Computed values

Task: estimate the r²SCAN result for the (102) surface of PtCu3Be4 in I4/mmm.
Answer: surface energy 2.0 J/m²

Q: What does r²SCAN with HSE06 band edges give for a F-for-Se substitution in Cu1 Hf1 Sc1 Se4 in Imma, no. 74 (most favourable growth environment for this defect, position 8i, (x, y, z) = (0.24, 0.25, 0.01)) (remark: further charges may be stable)?
A: The ΔEf(q = +1) with the Fermi energy at the VBM is 0.81 eV and the ΔEf(q = 0) with the Fermi energy at the VBM is 1.39 eV.

Task: estimate the HSE result for Cs2 Te4 Zn3 in Ibam, no. 72.
Answer: calculated bandgap 2.6 eV

Q: What does HSE give for Pt1 Ru1 in R3̄m, no. 166?
A: The calculated bandgap is 0.0 eV.

Task: estimate the r²SCAN+rVV10 result for Cu1 Rb1 S1 Te2 Zr1 in Cmcm, no. 63.
Answer: density of states at the Fermi level 0.026 per eV per atom

Task: estimate the r²SCAN result for Co1 Ga5 Lu1 in P4/mmm, no. 123.
Answer: volume 16 A^3/atom

Task: estimate the HSE result for a S-for-N substitution in magnesium cyanamide in P6₃/mmc, no. 194.
Answer: charge-state transition level (+1/0) referenced to the VBM 2.77 eV, charge-state transition level (+1/0) under the CBM 2.20 eV, charge-state transition level (0/−1) referenced to the VBM 2.88 eV, charge-state transition level (0/−1) under the CBM 2.09 eV, charge-state transition level (−1/−2) referenced to the VBM 4.26 eV and charge-state transition level (−1/−2) under the CBM 0.71 eV

Q: What does r²SCAN+rVV10 give for Cl7 In2 Mg2 Tl1 in C2/m, no. 12?
A: The E_f is -1.6 eV atom⁻¹.

Q: What does r²SCAN give for La3CuGa10 in Pmmm?
A: The second-order elastic constant C44 is 60.6 GPa, the second-order elastic constant C55 is 66.4 GPa and the second-order elastic constant C66 is 50.3 GPa.

Task: estimate the HSE result for Hf4O5N2 in I4cm.
Answer: calculated bandgap 4.1 eV

Task: estimate the HSE06 + spin-orbit coupling result for holes in Be1 Se4 Zn3 in P4̄3m, no. 215.
Answer: maximum power factor per unit relaxation time (PF/τ) at 300 K 7.5 ×10¹⁰ W/(m K² s), maximum power factor per unit relaxation time (PF/τ) at 600 K 26 ×10¹⁰ W/(m K² s) and maximum power factor per unit relaxation time (PF/τ) at 900 K 54 ×10¹⁰ W/(m K² s)

Task: estimate the HSE result for O1 Sc3 Sn1(100) surface in P4/mbm, no. 127 (12.3 Å thick film).
Answer: workfunction 2.7 eV

Task: estimate the r²SCAN+rVV10 result for C₁₆H₁₆N₂O₃S in P1̄, no. 2.
Answer: electron effective mass for density of states calculations 10 m0, effective density of states in the conduction band at 300 K 8.1e+20 cm⁻³, energy of the next conduction band above the lowest one 0.06 eV, hole effective mass 15 m0, density-of-states mass md* for holes 9.3 m0 and NV (300 K) 7.1e+20 cm⁻³

Q: What does vdW-DF3-opt2 give for beta-Na2S2 in P63/mmc?
A: The E_f is -0.9 eV atom⁻¹.
Measurements on it find a formation enthalpy of -398 kJ/mol, or -1.03 eV/atom (powder, 298.15 K, experimental value quoted from the National Bureau of Standards tables).

Task: estimate the r²SCAN with HSE06 band edges result for interstitial H in Ag2MgSiSe3S in Cm.
Answer: charge-state transition level (+1/−1) referenced to the VBM 1.10 eV and charge-state transition level (+1/−1) under the CBM 0.80 eV

Task: estimate the r²SCAN result for Pd3 Pt4 Ta2 in C2/m, no. 12.
Answer: volume 15 A^3/atom

Q: What does r²SCAN shifted to the HSE06 gap give for B3 O9 Rb3 Y2 in Pna2₁, no. 33?
A: The refractive index at 589 nm for light polarized along a is 1.68, the n (E ∥ b, λ = 589 nm) is 1.70 and the real part of the refractive index for E ∥ c at 589 nm is 1.67.

Task: estimate the r²SCAN result for As1 Co1 Li1 in P4/nmm, no. 129.
Answer: largest local moment 0.84 μB, saturation magnetization 0.00 T, Fermi-level spin polarization magnitude 0.00 % and energy change from FM to the most stable non-FM ordering -16 meV per magnetic atom

Task: estimate the HSE result for Se vacancy in 2H-MoSe2 in P63/mmc.
Answer: charge-state transition level (0/−1) referenced to the VBM 0.83 eV and charge-state transition level (0/−1) under the CBM 0.58 eV

Q: What does r²SCAN give for La3 N6 V2 in I4/mmm, no. 139?
A: The ∂Pa/∂T at constant strain at 300 K is 4.3 MPa/K, the thermal pressure slope ∂Pth/∂T along b at 300 K is 4.3 MPa/K and the compressive thermal stress along c per unit temperature rise in a fixed cell at 300 K is 4.1 MPa/K.

Q: What does r²SCAN give for F2 Sr2 Te2 Zn1 in P4̄m2, no. 115 (+2.4% (100) biaxial strain) (remark: without LO-TO splitting)?
A: The ω_max(Γ) is 271 cm^-1.

Q: What does r²SCAN give for Cu1 Mg1 P4 Si2 in I4̄, no. 82?
A: The net spin moment is 0.0 Bohr magnetons per atom.

Task: estimate the r²SCAN and HSE06 result for Ba2CuWO6 in I4/mmm.
Answer: maximum polar-mode LO frequency ωLO 745 cm^-1

Task: estimate the r²SCAN result for K1 Li1 O7 P2 Zn1 in Pmc2₁, no. 26.
Answer: ΔE(VB1–VB2) 0.00 eV

Task: estimate the r²SCAN result for TlCaZrF7 in Cmcm.
Answer: nearest-neighbour Zr–F distance 2.02 Å, nearest-neighbour Ca–F distance 2.25 Å and nearest-neighbour Tl–F distance 2.96 Å

Task: estimate the r²SCAN+rVV10 result for Cs1 Ga1 Te2 in C2/c, no. 15.
Answer: calculated derivative of the energy gap with respect to ln V 1.53 eV, hydrostatic pressure coefficient of Eg -120.1 meV per GPa and calculated direct-gap volume deformation potential aV 1.10 eV

Task: estimate the HSE06 + spin-orbit coupling result for perovskite SrBiO₃.
Answer: undoped conductivity σ divided by scattering time τ at 600 K 0.00032 ×10¹⁸ per Ω m s and undoped conductivity σ divided by scattering time τ at 900 K 0.017 ×10¹⁸ per Ω m s

Task: estimate the r²SCAN result for La4 Ni3 Pt1 in Pmm2, no. 25.
Answer: B0 63 GPa

Task: estimate the r²SCAN result for TbCu(SO4)(OH)3 in Pnma.
Answer: rms vibrational amplitude of H in the a direction at 298 K 0.136 Å, square root of the b-axis mean-square displacement of H at 298 K 0.171 Å, square root of the c-axis mean-square displacement (MSD) of H at 298 K 0.171 Å, rms vibrational amplitude of S in the a direction at 298 K 0.074 Å, square root of the b-axis mean-square displacement of S at 298 K 0.084 Å and square root of the c-axis mean-square displacement (MSD) of S at 298 K 0.090 Å

Task: estimate the r²SCAN result for Hf1 N1 Zr3 in Cm, no. 8.
Answer: reflectance at a wavelength of 450 nm 54 %, reflectance at a wavelength of 550 nm 55 %, reflectance at a wavelength of 633 nm 55 % and reflectance at a wavelength of 650 nm 56 %

Q: What does DFT-LDA give for L12 VPt₃(211) surface?
A: The surface energy is 2.5 J/m².

Task: estimate the rVV10 result for a 2D form of magnesium telluride in R3̄m, no. 166 (3-layer stack).
Answer: cleavage energy Ecl 0.3 J/m²